Calculated properties

| crystal | space group | system | method | remark | result | measured |
|---|---|---|---|---|---|---|
| Ti2PtAl | P3m1 | - | EAM (force field) | doubtful: it relaxed to a cell whose proportions differ from the given one's by over 8% | shear modulus (Hill average) 35.08 GPa; Young's modulus (Hill average) 96.19 GPa; elastic constant C11 181.1 GPa; elastic constant C12 110.0 GPa; elastic constant C13 82.57 GPa; elastic constant C33 206.9 GPa | - |
| AgMo | P4/nmm | - | PET-OMAD-S (machine-learned potential) | - | shear modulus (Hill average) 47.16 GPa; Young's modulus (Hill average) 129.1 GPa; elastic constant C11 237.9 GPa; elastic constant C12 173.4 GPa; elastic constant C13 138.2 GPa; elastic constant C33 163.1 GPa | - |
| monoclinic ordered Al<sub>0.75</sub>In<sub>0.25</sub>N | Cm, monoclinic | - | PBEsol | - | shear modulus (Hill average) 94.50 GPa; Young's modulus (Hill average) 241.6 GPa; highest zone-centre vibration of the computed cell 727.8 cm⁻¹; energy of mixing from InN and AlN in the P63mc structure 74.00 meV/atom; Poisson's ratio (Hill average) 0.278; Vickers hardness (empirical estimate) 14.27 GPa | - |
| triclinic HfZr<sub>2</sub>Si<sub>3</sub>N<sub>8</sub> | P1, triclinic | - | PET-OMAD-S (machine-learned potential) | - | shear modulus (Hill average) 76.16 GPa; Young's modulus (Hill average) 195.3 GPa; highest zone-centre vibration of the computed cell 881.8 cm⁻¹; energy of mixing from Zr3Si3N8 and Hf3Si3N8 in the R3 structure 0.577 meV/atom; Poisson's ratio (Hill average) 0.282; longitudinal speed of sound in a polycrystal 6.628 km/s | - |
| hexagonal CdTe | - | at p = 3 GPa | PBEsol | - | shear modulus (Hill average) 11.91 GPa; Young's modulus (Hill average) 33.33 GPa; elastic constant C11 71.57 GPa; elastic constant C12 49.51 GPa; elastic constant C13 42.47 GPa | CdTe (F-43m) at ambient pressure: shear modulus = 14 GPa (polycrystal, 298 K); CdTe (zincblende, F-43m) at ambient pressure: Young's modulus = 37 GPa |
| monoclinic PdNiGe<sub>2</sub> | P2<sub>1</sub>/m, monoclinic | - | SevenNet-l3i5 (machine-learned potential) | - | shear modulus (Hill average) 22.98 GPa; Young's modulus (Hill average) 64.84 GPa | - |
| cubic perovskite KMgF<sub>3</sub> | - | - | PBEsol | - | shear modulus (Hill average) 47.93 GPa; Young's modulus (Hill average) 118.4 GPa; elastic constant C11 141.7 GPa; elastic constant C12 40.97 GPa; elastic constant C44 46.36 GPa | shear modulus = 48.8 GPa, C11 = 138.5 GPa (298 K, ultrasonic pulse superposition), C12 = 43.6 GPa, C44 = 50 GPa (298 K, ultrasonic pulse superposition) |
| rhombohedral Ag<sub>2</sub>Ni<sub>3</sub> | R-3m, rhombohedral | - | MACE-MPA-0 (machine-learned potential) | - | shear modulus (Hill average) 45.23 GPa; Young's modulus (Hill average) 122.1 GPa; elastic constant C11 229.8 GPa; elastic constant C12 112.6 GPa; elastic constant C13 80.61 GPa; elastic constant C33 212.2 GPa | - |